DFT-r2SCAN predicts that RbInPb (space group P4/nmm) has a mass density of 6.02 g/cm3, an energy relative to the most stable decomposition products of -5 meV per atom, a cohesion energy of 2.29 eV atom⁻¹ and a density of states at the Fermi level of 0.21 per eV per atom.
DFT-PBE gives ScGaN2 (space group R-3m) (-0.5% (0001) biaxial strain) a total (electronic + ionic) dielectric constant of 50.
DFT-PBE predicts that ScBC3 (space group Pbam) has a V/N of 9 Å3/atom.
DFT-r2SCAN predicts that YbNiPH (space group P4/nmm) has a mass density of 8.44 g/cm3, an energy relative to the most stable decomposition products of -33 meV per atom, a cohesion energy of 4.07 eV atom⁻¹ and a density of states at the Fermi level of 0.71 per eV per atom.
r2SCAN+U gives Li2MgF4 (space group Cmmm) a V/N of 10 Å3/atom.
DFT-PBE gives Na2FBr (space group Pmmn) a mass density of 2.967 g/cm3, a mean NN distance of 2.509 Å, a unit cell dimension a of 3.684 Å, a b lattice parameter of 5.681 Å, a c-axis length of 7.747 Å and an average Na-site bond length (7 nearest neighbors) of 2.798 Å.
DFT-r2SCAN predicts that NiPtAl2 (space group P4/mmm) has a V/N of 13 Å3/atom.
DFT-PBEsol gives YRuSi3 (space group I4mm) a mean linear thermal expansion coefficient at 300 K (full QHA, PBEsol) of 9.5 ppm/K and a fraction of the positive thermal expansion canceled by negative-Grüneisen modes at 300 K (PBEsol) of 1 %.
DFT-PBEsol predicts that PbCdTe2 (space group R-3m) has a lowest ω_opt(Γ) (< 0 if imaginary) of 55.78 cm^-1.
DFT-r2SCAN gives Li2Ag2SiSe4 (space group Pban) a mass density of 4.01 g/cm3, an energy relative to the most stable decomposition products of 43 meV per atom and a cohesion energy of 3.30 eV atom⁻¹.
AM05 predicts that ZrSnS4 (space group I-4) has a me* of 0.68 m₀.
DFT-HSE06 predicts that Na3Lu3Te2O12 (space group P1) has a calculated band gap Eg of 5.2 eV.
PBE+D3(BJ) predicts that an atomically thin sheet of AuAlSe2 (space group Pmn21) (thickness of 4 layers) has an energy of cleavage of 0.4 J m⁻².
PBE+D3(BJ) gives an atomically thin sheet of BeCl2 (space group P-3m1) (thickness of 2 layers) a calculated Eg (direct) of 6.287 eV.
DFT-PBEsol gives ScGaAlN3 (space group I4mm) (+4.5% shear, axes [110] and [001]) (remark: without LO-TO splitting) a highest Γ-point phonon frequency of 711 cm^-1.
DFT-r2SCAN gives BaReO3 (space group Pm-3m) a mass density of 9.33 g/cm3, an energy relative to the most stable decomposition products of 29 meV per atom and a cohesion energy of 5.89 eV atom⁻¹.
HSEsol gives Cs2AgBi (space group Cmme) a calculated band gap Eg of 1.3 eV.
DFT-PBE predicts that SrNi2Si2 (space group I4/mmm) (wavelength: 800, thickness: 10) has a chroma √(a*² + b*²) of 5, an integrated solar absorptance A_sol of an optically flat surface of 43 %, a luminous transmittance in daylight (10 nm film) of 43 %, a spectral bandwidth of optical hyperbolicity of 0.00 eV and an absolute reflectance anisotropy between polarizations at 800 nm of 3 points.
DFT-PBEsol predicts that GaAlN2 (space group R-3m) has a mass density of 5.856 g/cm3, a mean NN distance of 2.054 Å, a unit cell dimension a of 2.924 Å, a c-axis length of 14.33 Å and an average Ga-site bond length (6 nearest neighbors) of 2.097 Å.
r2SCAN+rVV10 predicts that KMgSiP2 (space group C2/m) has a mass density of 2.26 g/cm3, an energy relative to the most stable decomposition products of 25 meV per atom and a cohesion energy of 3.52 eV atom⁻¹.
DFT-PBEsol predicts that Ta2VMoC2 (space group P3m1) has a lowest ω_opt(Γ) (< 0 if imaginary) of 81.86 cm^-1, a ρab (phonon-limited, 300 K) of 21.40 micro-ohm cm, a c-axis resistivity due to electron-phonon scattering at 300 K of 19.04 micro-ohm cm, a dimensionless electron–phonon coupling λel-ph of 0.338 and a mean free path le of conduction electrons at 300 K of 8.140 nm.
r2SCAN+rVV10 predicts that TiAuCd3 (space group P4/nmm) has a mass density of 10.03 g/cm3, an energy relative to the most stable decomposition products of 13 meV per atom, a cohesion energy of 2.72 eV atom⁻¹ and a density of states at the Fermi level of 0.41 per eV per atom.
PET-OMAD-S (machine-learned potential) predicts that hcp Mg has a V/N of 22 Å3/atom. In experiments on it, the volume is 23.79 Å³/atom (diffraction).
HSEsol gives RbAg3Se2 (space group P-3m1) a calculated band gap Eg of 2.5 eV.
DFT-HSE06 predicts that LuY2O4I (space group C2/m) has a calculated band gap Eg of 5.5 eV.
DFT-HSE06 predicts that HfZrO4 (space group P21) has a calculated band gap Eg of 5.7 eV.
DFT-PBEsol predicts that MgZnSn (space group F-43m) has a B0 of 55 GPa.
PBE+D3(BJ) predicts that an atomically thin sheet of W2Se3S (space group Cm) (thickness 1 layer) has an energy of cleavage of 0.6 J m⁻².
a learned potential, quasi-harmonic to first order, on a structure that the potential relaxed and DFT didn't predicts that Sr4LaRh6P6 (space group Im-3m) has a MLIP-predicted CLTE at T = 300 K, averaged over the three axes of 10.8 ppm/K, a mean linear thermal expansion coefficient from 300 to 1000 K predicted by a machine-learning potential of 11.3 ppm/K, an average Grüneisen parameter at 300 K from a machine-learning potential of 1.80, a MLIP-predicted isochoric thermal pressure coefficient at 300 K of 3.74 MPa/K, an αa(300 K) from a machine-learned interatomic potential of 10.8 ppm/K and a linear thermal expansion coefficient along the b axis at 300 K from a machine-learned potential of 10.8 ppm/K.
DFT-r2SCAN predicts that Ti2SiSb (space group P63/mmc) has a calculated band gap Eg of 0.0 eV.
DFT-PBEsol predicts that TiAlN2 (space group I-42d) has an average DOS within approximately ±0.2 eV of the Fermi level of 0.586 states/eV per atom, a GH of 77.42 GPa, an E_VRH of 205.9 GPa, an elastic stiffness constant C11 of 282.4 GPa, an elastic stiffness constant C12 of 161.1 GPa and an elastic stiffness constant C13 of 169.1 GPa. Measurements on Ti0.5Al0.5N (alloy) find a Young's modulus of 450 GPa (film, sputtered coating, approximate value, residual stress -1.5 GPa).
r2SCAN+U gives Ca2Fe7O11 (space group P-1) a maximum local magnetic moment of 3.88 μB, a magnetic polarization J of 0.00 T and an energy of the lowest non-ferromagnetic order relative to the ferromagnetic state of -82 meV per magnetic atom.